{"compound": "La2CuIrO6", "space_group": "C2/m", "method": "r2SCAN+U", "quadrupole coupling size (Cu) [MHz]": 82.5, "highest NQR line (Cu) [MHz]": 41.3}
{"compound": "tetragonal ordered LaMg0.5Zn0.5", "space_group": "P4/mmm", "method": "DFT (r2SCAN)", "formation energy [eV per atom]": -0.2}
{"compound": "orthorhombic Sr2SiO4", "space_group": "Fddd", "method": "TPSSh", "calculated widest gap near the Fermi level [eV]": 5.203, "calculated gap between filled and empty levels [eV]": 5.203}
{"compound": "tetragonal InZn2Hf", "space_group": "P4/mmm", "method": "DFT (r2SCAN)", "remark": "metallic, and in good metals electrons carry most of the heat", "bulk over shear modulus": 1.64, "longitudinal sound speed [km/s]": 4.41, "transverse sound speed [km/s]": 2.55, "mean sound speed [km/s]": 2.83, "Debye temperature [K]": 324, "minimum lattice thermal conductivity [W/(m K)]": 0.78}
{"compound": "monoclinic Hg2SrO2Cl2", "space_group": "P2_1/c", "system": "Sr vacancy", "method": "DD-RSH-CAM", "transition level above valence band (0/-2) [eV]": 2.27, "transition level below conduction band (0/-2) [eV]": 2.00}
{"compound": "monoclinic WCrBaO6", "space_group": "C2", "method": "r2SCAN+U", "energy above hull [meV/atom]": 87, "density [g/cm³]": 5.95}
{"compound": "(100)-oriented tetragonal ordered In0.8Al0.2P surface", "space_group": "I-4m2", "system": "8.2 Å film", "method": "DFT (PBEsol)", "calculated smallest direct gap [eV]": 1.402, "experiment": "In0.8Al0.2P (P63mc): band gap 1.8 eV (nanostructure, 300 K, broad cathodoluminescence peak assigned to the shell)"}
{"compound": "amorphous Al25Hf12.5O62.5 (at.%)", "system": "Ta on the Hf site, mean over sites", "method": "hybrid DFT (HSE06)", "remark": "this method failed its lab check; a learned potential made the glass", "effective correlation energy U (charge 0) [eV]": 0.63}